Simulation summary

PBEsol+DMFT gives V5Ru4Co [P4/mmm, tetragonal] an electronic heat capacity coefficient γ of 70.73 mJ/(mol K²).
DFT-r2SCAN gives CsHS2O7 [P-1, triclinic] an isochoric heat capacity (50 K) of 62 J/(mol K), an isochoric heat capacity (100 K) of 94 J/(mol K), an isochoric heat capacity (200 K) of 135 J/(mol K), an isochoric heat capacity (298 K) of 168 J/(mol K), an isochoric heat capacity (600 K) of 223 J/(mol K) and an isochoric heat capacity (1000 K) of 250 J/(mol K).
DFT-r2SCAN predicts that C40 CrSi2 [P6222] has a volume at 300 K of 11.69 Å³/atom, a density at 300 K of 5.12 g/cm³, a static bulk modulus of 216 GPa, a bulk modulus at 0 K of 211 GPa, a bulk modulus at 300 K of 208 GPa and a heat capacity at constant pressure at 300 K of 61.2 J/(mol K). Experiment gives CrSi2 (P6222) a volume of 12.02 Å³/atom (diffraction), a density of 4.91 g/cm³ (C40), a bulk modulus of 172 GPa (single crystal) and a heat capacity of 58.8 J/(mol K) (298 K).
harmonic phonons in HSE06 (as a correction to r2SCAN's) predicts that GeO2 [I41/amd, tetragonal] (element: Ge) has a ratio of the lowest phonon gap's upper edge to its lower (1 if there is no gap) by HSE06 of 1.09, a zero-point energy by HSE06 of 83.5 meV per atom, a vibrational entropy at 298 K by HSE06 of 42.6 J/(mol K), a harmonic heat capacity at 298 K by HSE06 of 50.7 J/(mol K), a mean frequency of Ge's vibrations by HSE06 of 290 cm⁻¹ and a mean force constant of Ge by HSE06 of 451 N/m. Experiment gives GeO2 (phase not stated) a standard entropy of 13.21 cal/(mol K) (298 K) and a heat capacity of 12.45 cal/(mol K) (298 K).
DFT-r2SCAN gives Ti6CoN [P-1, triclinic] an energy above hull of 87 meV/atom, a cohesive energy of 5.26 eV/atom, a states at Fermi level of 0.67 per eV per atom, an unenhanced Sommerfeld coefficient of 12.56 mJ/(mol K²) and a density of 5.14 g/cm³.
r2SCAN+rVV10 predicts that Sr2AgAu3Sb4 [P-4m2, tetragonal] has an energy above hull of 64 meV/atom, a cohesive energy of 3.52 eV/atom, a states at Fermi level of 0.29 per eV per atom, an unenhanced Sommerfeld coefficient of 6.8 mJ/(mol K²), a density of 8.88 g/cm³ and a formation energy with spin-orbit coupling of -0.558 eV/atom.
r2SCAN+rVV10 gives zinc-blende CdTe [F-43m] a volume at 300 K of 34.81 Å³/atom, a density at 300 K of 5.72 g/cm³, a static bulk modulus of 43 GPa, a bulk modulus at 0 K of 42 GPa, a bulk modulus at 300 K of 42 GPa and a heat capacity at constant pressure at 300 K of 48.8 J/(mol K). In experiments on CdTe (F-43m), the volume is 34.01 Å³/atom (diffraction), the density is 5.8569 g/cm³ (sphalerite, 298 K, X-ray density), the bulk modulus is 42.4 GPa and the heat capacity is 49.2 J/(mol K) (cubic, 300 K).
PBEsol+DMFT predicts that TiReSTe3 [P3m1, trigonal] has an electronic heat capacity coefficient γ of 10.458 mJ/(mol K²).
DFT-PBEsol predicts that hcp Ca [P63/mmc] has a lowest optical phonon at the zone centre (negative if imaginary) of 70.97 cm⁻¹, a mean linear thermal expansion coefficient at 300 K of 19.32 10⁻⁶/K, a thermal expansion coefficient across the c axis at 300 K of 19.32 10⁻⁶/K, a thermal expansion coefficient along the c axis at 300 K of 19.32 10⁻⁶/K, a mean Grüneisen parameter at 300 K of 1.022 and a heat capacity at constant pressure at 300 K of 25.66 J/(mol K). In experiments on Ca (Fm-3m), the linear thermal expansion coefficient is 22 10⁻⁶/K (below 300 C) and the Grüneisen parameter is 1.16 (from cV/beta extrapolated to 0 K). In experiments on Ca (fcc, Fm-3m), the linear thermal expansion coefficient is 22 10⁻⁶/K (298 K) and the heat capacity is 25.2 J/(mol K). In experiments on Ca (α (A1), Fm-3m), the linear thermal expansion coefficient is 22 10⁻⁶/K (273 to 373 K).
r2SCAN+DMFT at 600 K with a fixed double counting, paramagnetic gives TiN a paramagnet's gap by DMFT of 0.0 eV, a mass enhancement by DMFT of 1.18, an electronic heat capacity coefficient γ by DMFT, per formula unit of 2.2 mJ/(mol K²), a largest instantaneous local moment along one axis by DMFT of 1.43 μB and a paramagnet's largest lasting local moment along one axis by DMFT of 0.09 μB. Experimentally, it has a band gap of 0 eV (rock-salt (B1), a metal, no gap) and a Sommerfeld coefficient of 2.5 mJ/(mol K²) (low-temperature specific heat).
r2SCAN, harmonic predicts that Zr2NiSi [P21/m, monoclinic] has a ratio of the lowest phonon gap's upper edge to its lower (1 if there is no gap) by r2SCAN of 1.47, a zero-point energy by r2SCAN of 35.8 meV per atom and a vibrational entropy at 298 K by r2SCAN of 120.4 J/(mol K).
DFT-r2SCAN gives TiNi5P [P4/mmm, tetragonal] an energy above hull of 30 meV/atom, a cohesive energy of 4.96 eV/atom, a states at Fermi level of 0.49 per eV per atom, an unenhanced Sommerfeld coefficient of 8.19 mJ/(mol K²) and a density of 7.65 g/cm³.